Calculated properties

gamma-MoC, +5.4% shear strain between [0001] and [11-20] / r²SCAN+rVV10 / theoretical energy gap: 0.00 eV; vs observed: unstrained MoC (phase not stated): band gap 0 eV (a metal, no gap)
Lu in P63/mmc / PBEsol / mean atomic volume: 27.5 A^3/atom; vs observed: volume 29.50 Å³/atom (diffraction)
CoTh2 in C2/m / r2SCAN / ρλ product along the least favorable axis: 22.5 ×10⁻¹⁶ Ω m²
CuPt3La2 in Fmmm / r2SCAN / E_form: -0.97 eV/atom
Pd6CuZn2 in P42/mnm / r2SCAN / Vzz(Cu): -1.49 ×10²¹ V/m² / electric field gradient asymmetry η at the copper nucleus: 0.83 / Cu quadrupolar coupling magnitude: 7.91 MHz / highest ν_NQR(Cu): 4.38 MHz / Vzz(Zn): -0.82 ×10²¹ V/m² / electric field gradient asymmetry η at the zinc nucleus: 0.78
V3TiLi2O8 in R-3m / r²SCAN+U / Li–O nearest-neighbor distance: 1.96 Å / Ti–O nearest-neighbor distance: 1.97 Å / V–O nearest-neighbor distance: 1.98 Å
Cd2Mg4N in I4_1/amd / r2SCAN / density: 4.51 g/cm³ / atomization energy per atom: 2.30 eV/atom / DOS(EF): 0.286 per eV per atom
ZrTiNb4 in P2/m / r2SCAN / C44: 22.6 GPa / C55: 35.4 GPa / C66: 51.2 GPa / C15: 4.9 GPa / C25: -14.7 GPa / C35: 0.1 GPa
V2Al in Cmcm / TM / R at 589 nm: 54.91 % / 589 nm refractive index: 3.398 / optical constant k at λ = 589 nm: 3.286 / 193 nm refractive index: 1.621 / optical constant k at λ = 193 nm: 2.120
ordered Mg0.25Zn0.75 in R-3m / r2SCAN / Zn 3d projected DOS at the Fermi level (states/eV per Zn atom): 0.006
ZrPt2S2Se4 in C2/m / r²SCAN+rVV10 / mean atomic volume: 22.0 A^3/atom
ordered BaZr0.5Ti0.5N2 in P4mm / r2SCAN / u_rms of N along c at 298 K: 0.093 Å / rms vibrational amplitude of nitrogen in a direction perpendicular to c at 298 K: 0.086 Å